Simulation summary

Fe2 O10 Sr7 (space group R-3m, No. 166) | r²SCAN+U | highest magnetic moment on any atom 3.69 Bohr magnetons | μ_0M 0.00 T
Ca1 Ga4 (space group C2/m, No. 12) | r2SCAN | ΔE_f -0.42 eV per atom
SrPtP (space group P-6m2), wavelength: 633, thickness: 10 | r2SCAN | smallest eigenvalue of the plasma frequency tensor 1.52 eV | width of the transparency window above the lowest plasmon 0.00 eV | power reflection coefficient at 633 nm 59 % | plasmonic FOM (−Re ε/Im ε) at 633 nm 0.99 | perceptual lightness L* 80 | a* value 0.00
Nb1 O5 Ta1 (space group Cc, No. 9) | r²SCAN+D4 | average volume per atom 11.9 A^3/atom
Al6 Ta1 W1 (space group P4/mmm, No. 123), wavelength: 633, thickness: 10 | r2SCAN | smallest eigenvalue of the plasma frequency tensor 3.37 eV | power reflection coefficient at 633 nm 51 % | plasmonic FOM (−Re ε/Im ε) at 633 nm 0.00 | perceptual lightness L* 76 | a* value 4 | color coordinate b* -3
B3 C1 Sc4 (space group R-3m, No. 166) | r2SCAN | signed spin polarisation of the current (majority +, minority −) 0.0 % | lowest intraband plasma frequency over all polarization directions 0.59 eV | largest principal value of the plasma frequency tensor 3.90 eV | resistivity–mean free path product 17.1 10⁻¹⁶ Ω m² | best-axis ρλ product 11.7 10⁻¹⁶ Ω m² | (ρλ)_max (worst axis) 255.7 10⁻¹⁶ Ω m²
KNa4F5 (space group I4/mmm) | r²SCAN+U | average volume per atom 13.8 A^3/atom
Br6 Mg2 Sn1 (space group C2/m, No. 12), sheet, 2 monolayers | PET-OMat-S+D3(BJ) (machine-learned potential) | cleavage energy 0.20 J/m2
rock-salt SnSe (space group Fm-3m) | PET-OMAD-S (machine-learned potential) | longitudinal sound speed in the polycrystalline material 3.720 km/s | isotropic aggregate V_S 1.895 km/s | elastic Debye temperature θ_D 212.6 K [measured: SnSe (Pnma): longitudinal speed of sound 2730 m/s (ultrasonic pulse echo), transverse speed of sound 1250 m/s (ultrasonic pulse echo); SnSe (orthorhombic distorted rock salt, Pnma): Debye temperature 188 K (300 K)]
Sr2MnNbO6 (space group I4/mmm) | r2SCAN | average volume per atom 12.6 A^3/atom
LiNbO2 (space group P63/mmc) | an optimally tuned hybrid (PBE-based, with a spin-orbit correction) | calculated E_g^dir − E_g (optimally tuned hybrid) 0.00 eV
Ba1 Pt2 Sr3 (space group P-4m2, No. 115) | r²SCAN+rVV10 | ΔE_f -0.66 eV per atom
B2 O6 Si1 Zn1 (space group R-3, No. 148) | HSE06 | ΔE_f -2.36 eV per atom
magnesium scandium selenide (space group Cmmm, No. 65) | HSE06+D3 | calculated band gap 0.45 eV [measured: MgSc2Se4 (Fd-3m): optical gap 2.3 eV (a weak edge, below a stronger one near 2.8 eV, at 295 K, from a Tauc plot of absorption, on a powder)]
Ga1 In1 S3 (space group Cmc2_1, No. 36), (010) surface plane | r²SCAN+rVV10 | γ_surf 0.13 J/m2
CoBe (space group Pm-3m), no spin | r2SCAN | calculated density 6.65 g/cm^3 | cohesive energy 4.43 eV per atom | density of states at the Fermi energy 1.13 per eV per atom [measured: CoBe (Pm-3m): density 6.307 g/cm³ (X-ray density)]